composition & method & cell volume V [Å³] \\
\hline
HoPdBi (half-Heusler, F-43m, Z = 4, powder X-ray diffraction) & experiment & 288 \\
ZrBr3 (P63/mcm, Z = 2) & experiment & 247 \\